Simulation summary

We ran HSE06 with spin–orbit coupling on In0.0625Al0.9375As0.3125P0.6875/GaAs on GaAs(001) and found that its electron barrier from the first layer into the second is 0.165 eV, its hole barrier from the first layer into the second is -0.776 eV, its computed first layer's gap is 1.915 eV and its computed second layer's gap is 1.304 eV. When BaCaMgAl (space group F-43m) is calculated with DFT-r2SCAN, the bulk modulus is 26 GPa. We ran DFT-r2SCAN on Rh2Sn (space group Pnma) and found that its sizes of spin moments (with spin-orbit coupling, Rh) is 0.18 μB and its net spin moment (with spin-orbit coupling) is 0.32 μB per formula unit. When LiLaSbH (space group P4/nmm) is calculated with DFT-r2SCAN, the mean Bader charge (Li) is 0.86 e, the mean Bader charge (La) is 1.66 e, the mean Bader charge (Sb) is -1.85 e and the mean Bader charge (H) is -0.67 e. We ran DFT-r2SCAN on ZnBeSe2 (space group Cm) and found that its mean phonon frequency (Zn) is 154 cm-1, its mean phonon frequency (Be) is 448 cm-1 and its mean phonon frequency (Se) is 166 cm-1. When a Rb dopant on a K site in monoclinic KCNSe (space group P2_1/c) (1 of 8 replaced) is calculated with B1WC, the computed widest gap near the Fermi level is 4.778 eV and the computed gap between filled and empty levels is 4.778 eV. When ordered Ta0.5Nb0.5As0.5P0.5 (space group Pmm2) is calculated with DFT (LDA), the density of states within about 0.2 eV of the Fermi level is 0.107 states/eV per atom. When Pb4Hg2Se5Te (space group P-3m1) is calculated with DFT-PBEsol (remark: without LO-TO splitting), the top optical phonon is 148 cm⁻¹. We ran r2SCAN+rVV10 on PdSeI2 (space group P-1) and found that its energy above hull is 16 meV/atom, its cohesive energy is 2.73 eV/atom, its density is 6.05 g/cm³ and its formation energy with spin-orbit coupling is -0.207 eV/atom. When C6Br2F4 (space group P2_1/c) is calculated with DFT-HSE06, the computed least direct gap is 4.32 eV and the computed band gap with spin-orbit coupling is 4.32 eV. When BaV4O9 (space group P4/n) is calculated with r2SCAN+U, the largest atomic moment is 0.70 μB, the magnetisation is 0.00 T and the lead of parallel spins over the best other order is -2 meV per magnetic atom. We ran r2SCAN+rVV10 and r2SCAN on Ti2Se9 (space group P-1) and found that its mean longitudinal polar phonon is 16 meV. We ran r2SCAN+rVV10 on CrSbS2 (space group Pc) and found that its quadrupole coupling size (Sb) is 450 MHz and its highest NQR line (Sb) is 135 MHz. When Gd2NbO5 (space group P4/n) is calculated with DFT-r2SCAN (remark: the magnetic order is undecided), the largest atomic moment is 6.83 μB, the magnetisation is 0.00 T and the lead of parallel spins over the best other order is -2.8 meV per magnetic atom. We ran DFT-r2SCAN on Ca6Sn2O (space group Fm-3m) and found that its electrons outside the atoms per formula unit is 0.99. When AlTa4Te6Se2 (space group Imm2) is calculated with r2SCAN+rVV10, the mean Bader basin volume (Al) is 8.3 Å³, the mean Bader basin volume (Ta) is 15.7 Å³, the mean Bader basin volume (Te) is 34.7 Å³ and the mean Bader basin volume (Se) is 28.0 Å³. We ran r2SCAN with spin–orbit coupling on Ni2RhB (space group Cmcm) and found that its orbital moments (spins along c, Ni) is 0.013 μB. When GdB6 (space group Pm-3m) is calculated with PBE+D3 (remark: in its own antiferromagnetic order), the net moment is 0.00 μB per atom. We ran DFT-r2SCAN on Cu2FeGeS4 (space group Pmn2_1) and found that its mean Bader charge (Cu) is 0.56 e, its mean Bader charge (Fe) is 1.06 e, its mean Bader charge (Ge) is 1.33 e and its mean Bader charge (S) is -0.88 e. We ran r2SCAN+D3(BJ) on C52H62Si2 (space group P-1) (at p = 3 GPa) and found that its lattice constant a is 7.062 Å, its lattice constant b is 7.621 Å, its lattice constant c is 17.51 Å, its density is 1.365 g/cm³, its mean distance to the nearest neighbour is 1.146 Å and its shortest distance from Si to its first shell of neighbours is 1.808 Å. Experimentally, C52H62Si2 (P-1) has a = 7.7, b = 8.246, c = 17.916 Å (single crystal, 123 K, single-crystal X-ray diffraction, on the paper's own axes). When MgHfCo2 (space group P4/mmm) is calculated with DFT-r2SCAN, the reflectance (450 nm) is 49 %, the reflectance (550 nm) is 51 %, the reflectance (633 nm) is 53 % and the reflectance (650 nm) is 53 %. When Sr2CuAl (space group R3m) (cell parameters taken from Sr2PtAl) is calculated with DFT-r2SCAN, the lowest optical phonon at the zone centre (negative if imaginary) is 67.67 cm⁻¹. We ran DSH on ordered Ba0.5Sr0.5Bi2O6 (space group C2/m) and found that its computed smallest direct gap is 3.821 eV. When CaY4Cu5 (space group P4/mmm) is calculated with DFT-r2SCAN, the interband ε2 (3 eV) is 6.9 and the interband ε2 (5 eV) is 7.4. We ran DFT-r2SCAN on Pt2AuGa4 (space group C2/m) and found that its unscreened plasma energy of free electrons is 6.63 eV, its least unscreened plasma energy over polarisations is 4.87 eV, its lowest plasmon is 14.88 eV, its plasmonic quality −ε1/ε2 at 633 nm is 0.88, its sunlight absorbed by an opaque piece is 32 % and its daylight through a 10 nm film is 42 %. When TaSi2(10-10) (P6_422) on NaInS2(10-14) (R-3m) is calculated with r2SCAN+rVV10, the shortest distance across is 2.38 Å and the interface dipole is 0.03 eV. We ran r2SCAN+rVV10 on Li2CN2(101) (I4/mmm) on CaCrO4(101) (I4_1/amd) and found that its work of separation is 0.691 J/m², its shortest distance across is 2.00 Å and its interface dipole is 0.915 eV. When NiIr6Ga5 (space group Immm) is calculated with DFT-r2SCAN, the electrons per atom (filled shells, Ni 3d) is 8.7, the band centre from the Fermi level (filled shells, Ni 3d) is -2.46 eV, the electrons per atom (filled shells, Ir 5d) is 8.1, the band centre from the Fermi level (filled shells, Ir 5d) is -3.57 eV, the electrons per atom (filled shells, Ga 4s) is 1.0 and the band centre from the Fermi level (filled shells, Ga 4s) is -8.73 eV. When brannerite-type MgV2O6 is calculated with DFT-r2SCAN, the energy of formation is -2.68 eV per atom. As measured, it has a formation enthalpy of -526.19 kcal/mol (298 K). When AuAlS2 (space group C2/m) is calculated with SG4, the shear modulus (Hill average) is 29.54 GPa, the Young's modulus (Hill average) is 79.64 GPa, the Poisson's ratio (Hill average) is 0.348, the longitudinal speed of sound in a polycrystal is 4.471 km/s, the transverse speed of sound in a polycrystal is 2.159 km/s and the elastic Debye temperature is 271.4 K. When Ra3HfSn2O9 (space group P-3m1) is calculated with r2SCAN shifted to the HSE06 gap, the refractive index at long wavelengths is 2.02, the electronic permittivity is 4.09, the refractive index at 589 nm is 2.06, the birefringence at long wavelengths is 0.001, the birefringence at 589 nm is 0.002 and the Abbe number is 37. When FeHgO (space group C2/m) is calculated with PBEsol+DMFT, the largest lasting moment of a d shell in the paramagnet is 3.474 μB and the largest instantaneous moment of a d shell is 3.578 μB.